Task: estimate the rSCAN result for calcium sulphide (space group P63/mmc) (under uniaxial strain of +0.5% in the [11-20] direction).
Answer: computed minimum direct energy gap 3.312 eV
Experimentally, unstrained CaS (Fm-3m) has a smallest direct gap of 5.34 eV.

Task: estimate the HSE result for NiMoF6 (space group R-3).
Answer: computed minimum direct energy gap 2.340 eV and largest local magnetic moment (spin contribution) 1.804 Bohr magnetons

Q: What does r²SCAN+D3(BJ) give for BAlAs2 (space group Pmm2) (+3% (001) biaxial strain, out-of-plane dimension fixed)?
A: The computed minimum direct energy gap is 0.595 eV.

Q: What does HSE give for wurtzite MgTe (space group P63mc) (-3% uniaxial strain along [11-20])?
A: The computed minimum direct energy gap is 3.214 eV, the strain energy E_s is 3.712 meV/atom and the uniaxial stress (tension positive) is -1.181 GPa.
As measured, unstrained MgTe (β, wurtzite, P63mc) has a band gap of 3.49 eV (direct).

Q: What does r²SCAN give for In2Sb4O8BrCl (space group I4/mmm)?
A: The computed minimum direct energy gap is 2.074 eV.

Task: estimate the r²SCAN result for Cu2CaSiS4 (space group I-42m).
Answer: computed minimum direct energy gap 2.302 eV

Task: estimate the SCAN result for ZnLi2Si (space group F-43m).
Answer: computed minimum direct energy gap 1.352 eV

Q: What does LDA give for CaFI (space group P4/nmm)?
A: The computed minimum direct energy gap is 3.930 eV.

Q: What does DD-r²SCANH give for Li2RaGeSe4 (space group I-42m) (-2.4% uniaxial strain along [100], other dimensions held)?
A: The computed minimum direct energy gap is 2.908 eV.

Task: estimate the PBEsol+D3(BJ) result for Al2B4N5P (space group R3).
Answer: computed minimum direct energy gap 3.508 eV

Task: estimate the DD-r²SCANH result for Al2SSe2 (space group Cc) (-1% (010) biaxial strain).
Answer: computed minimum direct energy gap 4.473 eV

Task: estimate the DD-r²SCANH result for BeZn3S4 (space group Amm2).
Answer: computed minimum direct energy gap 4.517 eV

Task: estimate the HSE06+D3 result for C6H4BrNO (space group P21/c).
Answer: computed minimum direct energy gap 4.207 eV

Task: estimate the HSE06+D3 result for InSbCl6 (space group P312).
Answer: computed minimum direct energy gap 4.060 eV

Task: estimate the LDA (VWN) result for MgMoN2 (space group P63/mmc).
Answer: computed minimum direct energy gap 1.594 eV

Q: What does MN12-SX give for bismuth oxytelluride (space group I4/mmm) (under uniaxial strain of -0.5% in the [110] direction)?
A: The computed minimum direct energy gap is 1.766 eV.